Computed values

MnGa2S4 (space group #82) by r2SCAN → maximum on-site magnetic moment 4.21 μB, magnetization 0.00 T
LiOsMoO6 (space group R3) by r2SCAN → maximum on-site magnetic moment 0.89 μB, magnetization 0.00 T, abs((N_↑ − N_↓)/(N_↑ + N_↓)) at EF 0.0 %, energy advantage of parallel spin alignment over the best alternative arrangement -140 meV per magnetic atom
MnBO3 (space group #62) by r2SCAN+U → maximum on-site magnetic moment 3.39 μB, magnetization 1.00 T, energy advantage of parallel spin alignment over the best alternative arrangement 5 meV per magnetic atom
CoNi2H2 (space group Immm) by r2SCAN → maximum on-site magnetic moment 1.77 μB, magnetization 0.00 T, abs((N_↑ − N_↓)/(N_↑ + N_↓)) at EF 0.0 %, energy advantage of parallel spin alignment over the best alternative arrangement -50.1 meV per magnetic atom
ZrFeIr4 (space group #139) by r2SCAN → maximum on-site magnetic moment 3.15 μB, magnetization 0.00 T, abs((N_↑ − N_↓)/(N_↑ + N_↓)) at EF 0.0 %, energy advantage of parallel spin alignment over the best alternative arrangement -88 meV per magnetic atom
GdRh3B2 (space group #191) by r2SCAN → maximum on-site magnetic moment 7.18 μB, magnetization 1.08 T, abs((N_↑ − N_↓)/(N_↑ + N_↓)) at EF 8 %, energy advantage of parallel spin alignment over the best alternative arrangement 15 meV per magnetic atom; vs measured: saturation moment per atom = 1.283 μB
TiFe3Co4 (space group #229) by r2SCAN → maximum on-site magnetic moment 3.08 μB, magnetization 1.81 T, abs((N_↑ − N_↓)/(N_↑ + N_↓)) at EF 63 %, energy advantage of parallel spin alignment over the best alternative arrangement 162 meV per magnetic atom
Mg2CoMoO6 (space group #146) by r2SCAN+U → maximum on-site magnetic moment 2.53 μB, magnetization 0.00 T, energy advantage of parallel spin alignment over the best alternative arrangement -1 meV per magnetic atom
BaYMn2O6 (space group #225) by r2SCAN → maximum on-site magnetic moment 2.97 μB, magnetization 0.71 T, abs((N_↑ − N_↓)/(N_↑ + N_↓)) at EF 100 %, energy advantage of parallel spin alignment over the best alternative arrangement 19 meV per magnetic atom
CrTiO4 (space group #31) by r2SCAN+U (remark: the magnetic order is undecided) → maximum on-site magnetic moment 1.91 μB, magnetization 0.39 T, abs((N_↑ − N_↓)/(N_↑ + N_↓)) at EF 100 %, energy advantage of parallel spin alignment over the best alternative arrangement 2 meV per magnetic atom
K2Ra (space group P63/mmc) by r2SCAN → maximum on-site magnetic moment 0.06 μB, magnetization 0.01 T, abs((N_↑ − N_↓)/(N_↑ + N_↓)) at EF 22 %
FeRhF6 (space group #148) by r2SCAN+U → maximum on-site magnetic moment 4.06 μB, magnetization 0.60 T, energy advantage of parallel spin alignment over the best alternative arrangement 4 meV per magnetic atom
LiAg8Ti4Cl24 (space group #12) by r2SCAN+U+rVV10 (remark: the magnetic order is undecided) → maximum on-site magnetic moment 0.83 μB, magnetization 0.01 T, energy advantage of parallel spin alignment over the best alternative arrangement 0.0 meV per magnetic atom
LiMoO2 (space group #227) by r2SCAN+U → maximum on-site magnetic moment 1.70 μB, magnetization 0.00 T, energy advantage of parallel spin alignment over the best alternative arrangement -260 meV per magnetic atom
CuCoO2(OH)2 (space group #6) by r2SCAN+rVV10 → maximum on-site magnetic moment 0.90 μB, magnetization 0.00 T, energy advantage of parallel spin alignment over the best alternative arrangement -29 meV per magnetic atom
Mn3SbO6 (space group #1) by r2SCAN+rVV10 (remark: the magnetic order is undecided) → maximum on-site magnetic moment 4.05 μB, magnetization 0.00 T, energy advantage of parallel spin alignment over the best alternative arrangement -48 meV per magnetic atom
NiZrF6 (space group R-3) by r2SCAN+U → maximum on-site magnetic moment 1.77 μB, magnetization 0.00 T, energy advantage of parallel spin alignment over the best alternative arrangement -1 meV per magnetic atom
PtRh2O4 (space group #166) by r2SCAN (remark: the magnetic order is undecided) → maximum on-site magnetic moment 0.21 μB, magnetization 0.00 T, abs((N_↑ − N_↓)/(N_↑ + N_↓)) at EF 0.0 %, energy advantage of parallel spin alignment over the best alternative arrangement -3 meV per magnetic atom
Cs2CoSiO5 (space group R3m) by r2SCAN+U → maximum on-site magnetic moment 2.95 μB, magnetization 0.00 T, energy advantage of parallel spin alignment over the best alternative arrangement -10 meV per magnetic atom
Ba2Gd2Co4O11 (space group #47) by r2SCAN → maximum on-site magnetic moment 6.91 μB, magnetization 0.22 T, abs((N_↑ − N_↓)/(N_↑ + N_↓)) at EF 25 %, energy advantage of parallel spin alignment over the best alternative arrangement -42 meV per magnetic atom
RaLa2CoO5 (space group #71) by r2SCAN+U → maximum on-site magnetic moment 2.50 μB, magnetization 0.00 T, energy advantage of parallel spin alignment over the best alternative arrangement -43 meV per magnetic atom
Li10Ag2O7 (space group #119) by r2SCAN → maximum on-site magnetic moment 0.32 μB, magnetization 0.00 T, energy advantage of parallel spin alignment over the best alternative arrangement -24 meV per magnetic atom
Cs3MnCl4 (space group #166) by r2SCAN+U → maximum on-site magnetic moment 4.46 μB, magnetization 0.00 T, energy advantage of parallel spin alignment over the best alternative arrangement -67 meV per magnetic atom
Ta2Ni3P (space group #194) by r2SCAN → maximum on-site magnetic moment 0.56 μB, magnetization 0.41 T, abs((N_↑ − N_↓)/(N_↑ + N_↓)) at EF 17 %, energy advantage of parallel spin alignment over the best alternative arrangement 25 meV per magnetic atom